- ZnSe (P63mc), -1.6% uniaxial strain along [11-20]: DFT (PBEsol) (remark: without LO-TO splitting) highest zone-center phonon frequency 247 cm-1; vs measured: unstrained ZnSe (zinc blende, F-43m): highest zone-centre phonon = 205 cm⁻¹ (powder, 300 K, Raman scattering)
- WSe2 (P63/mmc): an optimally tuned hybrid (PBE-based, with a spin-orbit correction) calculated excess of the least direct gap over the band gap, by the optimally tuned hybrid 0.72 eV